{"compound": "zircon-type VPrO4", "method": "r2SCAN shifted to the HSE06 gap", "refractive index at long wavelengths": 2.00, "electronic permittivity": 4.00, "refractive index at 589 nm": 2.05, "birefringence at long wavelengths": 0.162, "birefringence at 589 nm": 0.176, "Abbe number": 29}
{"compound": "tetragonal In2CuAgSe4", "space_group": "I-42m, #121", "method": "r2SCAN+rVV10", "sunlight absorbed by an opaque piece [%]": 73, "daylight through a 10 nm film [%]": 62, "width of hyperbolic range [eV]": 0.00, "mean interband ε2 from 800 to 2500 nm": 2.9}
{"compound": "trigonal GaIn2La3", "space_group": "P-3m1, #164", "method": "LDA", "remark": "doubtful: it includes the strain energy of another functional's geometry", "formation energy [eV per atom]": -0.5}
{"compound": "Li2AlO(BO3)", "space_group": "P21/c", "method": "r²SCAN", "mean Bader charge (Li) [e]": 0.90, "mean Bader charge (Al) [e]": 2.57, "mean Bader charge (B) [e]": 2.42, "mean Bader charge (O) [e]": -1.70}
{"compound": "rhombohedral BaHfB2O6", "space_group": "R-3, #148", "method": "r²SCAN", "net magnetic moment [μB per atom]": 0.0}
{"compound": "tetragonal Al2Rh2NiCrTi2", "space_group": "P-4m2, #115", "method": "r2SCAN with spin–orbit coupling", "spin magnetisation [T]": 0.12}
{"compound": "Mg2Sn3", "space_group": "Imma", "method": "r²SCAN", "plasma frequency [eV]": 7.58, "rms Fermi velocity [×10⁵ m/s]": 11.6, "resistivity times mean free path [×10⁻¹⁶ Ω m²]": 10.8, "lowest plasma frequency [eV]": 7.11, "highest plasma frequency [eV]": 8.08, "resistivity times mean free path along best axis [×10⁻¹⁶ Ω m²]": 9.64}
{"compound": "orthorhombic SnKH", "space_group": "Ama2, #40", "system": "(001) in-plane biaxial strain of -3%, no out-of-plane cell relaxation", "method": "revTPSS", "calculated smallest direct gap [eV]": 0.448}
{"compound": "Ruddlesden–Popper Ti3Eu2Na2O10", "method": "r²SCAN", "interband ε2 (0.5 eV)": 7.8, "interband ε2 (0.75 eV)": 3.3, "interband ε2 (1 eV)": 1.3, "interband ε2 (1.25 eV)": 1.6, "interband ε2 (1.5 eV)": 2.1, "interband ε2 (2 eV)": 0.64}
{"compound": "orthorhombic Y2CaO4", "space_group": "Cmcm, #63", "system": "Cl at the O position, Wyckoff position 8f (0, 0.27, 0.61), at the chemical potential limit most favorable to the defect", "method": "r2SCAN with HSE06 band edges", "remark": "further charges may be stable", "formation energy with Fermi level at valence band top (charge +1) [eV]": -2.93}
{"compound": "Pt2SSe3", "system": "sheet", "method": "mTASK", "ionization potential [eV]": 6.0}
{"compound": "monoclinic C18H8N4O2", "space_group": "C2/m, #12", "method": "r2SCAN+D3(BJ)", "hole mass (harmonic mean over directions) [m_e]": 1.925}
{"compound": "Bi(0001) on a sinoite-type Si2N2O(110) substrate", "method": "r2SCAN+rVV10", "spacing [Å]": 2.08}
{"compound": "monoclinic As2Se3", "system": "native As interstitial", "method": "HSE06", "remark": "further charges may be stable", "zero phonon line (electron capture at charge +2) [eV]": 1.60, "relaxation energy (electron capture at charge +2) [eV]": 0.56, "emission peak if radiative (electron capture at charge +2) [eV]": 1.04, "emission width at 300 K (electron capture at charge +2) [eV]": 0.40}
{"compound": "Tl3Mg2NiF9", "space_group": "P-3m1", "method": "r2SCAN+U", "formation energy [eV per atom]": -2.8}
{"compound": "hexagonal Au3Yb7", "space_group": "P63mc, #186", "method": "r²SCAN", "elastic constant (C11) [GPa]": 58.7, "elastic constant (C12) [GPa]": 31.6, "elastic constant (C13) [GPa]": 31.8, "elastic constant (C33) [GPa]": 45.1, "elastic constant (C44) [GPa]": 14.0}
{"compound": "rhombohedral BiAc3Rb4S8", "space_group": "R-3m, #166", "method": "r2SCAN+rVV10", "hole mass (in the ab plane) [m_e]": 1.4, "hole mass (along c) [m_e]": 20}
{"compound": "tetragonal RbCsGeCl4", "space_group": "I4mm, #107", "method": "r2SCAN+rVV10", "energy above hull [meV/atom]": 32, "cohesive energy [eV/atom]": 3.32, "density [g/cm³]": 3.20}
{"compound": "tetragonal CrFeRb2F6", "space_group": "I4/mmm, #139", "method": "HSE06", "calculated band gap [eV]": 4.1}
{"compound": "tetragonal Sn2Ni9Cr", "space_group": "P4/mmm, #123", "method": "r²SCAN", "sizes of spin moments (with spin-orbit coupling, Cr) [μB]": 2.32, "net spin moment (with spin-orbit coupling) [μB per formula unit]": 1.74}
{"compound": "alpha-MgSO4", "system": "O vacancy, Wyckoff position 8g (0.23, 0.46, 0.25), chemical potential limit giving the lowest defect formation energy", "method": "r2SCAN with HSE06 band edges", "remark": "further charges may be stable", "formation energy with Fermi level in mid gap [eV]": 1.43}
{"compound": "Rb3IO5", "space_group": "Cmcm", "method": "HSE06", "calculated band gap [eV]": 3.9}
{"compound": "NbCo4Ga", "space_group": "F-43m", "method": "r²SCAN", "interband ε2 (3 eV)": 23, "interband ε2 (5 eV)": 10}
{"compound": "monoclinic Zn11PdLa", "space_group": "C2/m, #12", "method": "r²SCAN", "states at the Fermi level per eV per atom of its element (La 5d)": 0.98, "states at the Fermi level per eV per atom of its element (La 4f)": 0.084, "states at the Fermi level per eV per atom of its element (Pd 4d)": 0.23, "states at the Fermi level per eV per atom of its element (Zn 3d)": 0.008}
{"compound": "orthorhombic PtTm3", "space_group": "Pnma, #62", "method": "r²SCAN", "density [g/cm³]": 11.2}
{"compound": "tetragonal BiSr2I", "space_group": "P4/mmm, #123", "system": "at the lattice parameters of Ca2BiI", "method": "PET-OMat-S (machine-learned potential)", "bulk modulus [GPa]": 45}
{"compound": "tetragonal Ga3NbZr4(101) slab", "space_group": "I4/mcm, #140", "system": "Zr-terminated, with Ga beneath", "method": "r²SCAN", "outer atoms move out from slab middle (Zr) [Å]": -0.22}
{"compound": "wurtzite ZnO", "space_group": "P63mc, #186", "system": "Li–Na defect pair (Li(Zn)–Na(Zn))", "method": "HSE06", "remark": "a level of Li_Zn(0) may be missing; Li_Zn probably holds its hole too weakly here; a level of Na_Zn may be missing", "binding energy (positive if they attract) (Li_Zn(0) + Na_Zn(-1) → Li_Zn–Na_Zn(-1)) [eV]": 0.39}
{"compound": "tetragonal Ag2AcGe2", "space_group": "I4/mmm, #139", "method": "r²SCAN", "resistivity times mean free path along worst axis [×10⁻¹⁶ Ω m²]": 21.9}
{"compound": "monoclinic C8H10N4Se2", "space_group": "C2/c, #15", "method": "r2SCAN+rVV10 shifted to the HSE06 gap", "refractive index at long wavelengths": 1.90, "electronic permittivity": 3.62, "refractive index at 589 nm": 1.99, "birefringence at long wavelengths": 0.115, "birefringence at 589 nm": 0.203, "Abbe number": 11}
{"compound": "Au3Sn2Bi3", "space_group": "Cmcm", "method": "r2SCAN+rVV10", "states at the Fermi level [per eV per atom]": 0.39}
{"compound": "antiperovskite Mn4N", "space_group": "Pm-3m", "method": "r²SCAN", "volume [Å³ per atom]": 13, "experimental value": "volume = 11.57 Å³/atom (diffraction)"}